SmMn2Si2 in I4/mmm, (101) surface, ending in half a plane of Sm over Mn by r2SCAN meta-GGA -> surface energy γ 1.70 J m⁻²
AuSiP in R3m, at 600 K by r2SCAN meta-GGA -> lattice thermal conductivity (kL) 9.7 W m⁻¹ K⁻¹, κ_lat without phonon-isotope scattering 9.7 W m⁻¹ K⁻¹, lattice thermal conductivity at a grain size of 100 nm 7.2 W m⁻¹ K⁻¹, phonon thermal diffusivity 5.0 mm²/s, isochoric heat capacity per unit volume 1.95 MJ/(m³ K), Cv-weighted anharmonic phonon linewidth as % of frequency 5.7
ZnAgSrF6 in C2/c, monoclinic by r2SCAN meta-GGA -> elastic constant C46 -7.3 GPa
PbIn4Sr3 in Cmcm, orthorhombic by HSE06 + spin-orbit coupling -> intrinsic Seebeck coefficient along the a axis at 300 K 9 μV/K, intrinsic Seebeck coefficient along the a axis at 600 K 14 μV/K, intrinsic Seebeck coefficient along the a axis at 900 K 14 μV/K, Seebeck tensor component Sbb at 300 K without doping 3 μV/K, Seebeck tensor component Sbb at 600 K without doping 3 μV/K, Seebeck tensor component Sbb at 900 K without doping 1 μV/K
Zn3YCa2 in P4/mmm, tetragonal by r2SCAN meta-GGA -> ħω_p (intraband, unscreened) 4.84 eV, smallest eigenvalue of the unscreened plasma frequency tensor 4.29 eV, lowest volume plasmon energy Ep 12.05 eV, LSPR quality factor −ε′/ε″ (λ = 633 nm) 0.24, solar energy absorption of an opaque layer 38 %, visible light transmission (VLT) through a 10 nm film 35 %
Zn10ScLa in Pmmm, orthorhombic by r2SCAN meta-GGA -> main component Vzz of the EFG tensor at La 1.55 ×10²¹ V/m², EFG asymmetry (La) 0.15, La NQCC (absolute value) 7.72 MHz, max. NQR freq. (La) 1.65 MHz, main component Vzz of the EFG tensor at Sc 1.48 ×10²¹ V/m², EFG asymmetry (Sc) 0.45
IrCoZr4 in I422, tetragonal by r2SCAN meta-GGA -> mean net atomic charge of Zr from Bader analysis 1.02 e, mean net atomic charge of Co from Bader analysis -1.55 e, mean net atomic charge of Ir from Bader analysis -2.52 e
NiPdF6 in R-3, rhombohedral, +2.25% shear strain between [0001] and [11-20] by HSE06 hybrid DFT -> average nearest-neighbour interatomic distance 1.915 Å, d_min(Pd–first shell) 1.903 Å, largest Pd–ligand distance in the first coordination shell 1.908 Å
V3Sb(100) covered by Ti5Si3(10-10) by r²SCAN+rVV10 -> work of separation W_sep 4.20 J m⁻², closest atomic contact across the interface 2.34 Å, contact potential difference Φ(film) − Φ(substrate) 0.30 eV
CuF2 in Pbca, orthorhombic by r²SCAN+U -> volume 10.8 Å^3/atom [experiment: CuF2 (P21/c): volume = 11.57 Å³/atom (diffraction)]
ScSbTe3 in R-3, rhombohedral by r²SCAN+D4 -> D_calc 5.58 g/cm³, decomposition energy ΔEd (compound minus competing phases) 101 meV atom⁻¹
AlHo2 in Pnma, orthorhombic by r2SCAN meta-GGA -> compression modulus 59 GPa
BaTcP2O8 in C2/m, monoclinic by r2SCAN meta-GGA -> a-axis electron effective mass 12 mₑ, conduction-band effective mass along b 22 mₑ, effective mass of electrons along the ab-plane normal 40 mₑ
Li6AsS5At in P1 by r²SCAN shifted to the HSE06 gap + spin-orbit coupling -> refractive index for 589 nm light polarised at an angle of 27° to the b-axis 2.14, principal refractive index at 589 nm (axis inclined 13° to c) 2.15, index of refraction at 29° to the a-axis for a wavelength of 589 nm 2.16
AgPdSrSb2 in P4/nmm, tetragonal by r2SCAN meta-GGA -> elastic constant C11 95.2 GPa, elastic constant C12 49.5 GPa, elastic constant C13 59.9 GPa, elastic constant C33 102 GPa, elastic constant C44 23.4 GPa, elastic constant C66 20.8 GPa
CrScF6 in Fm-3m, cubic by r²SCAN+U -> net magnetic moment μ 0.00 Bohr magnetons per atom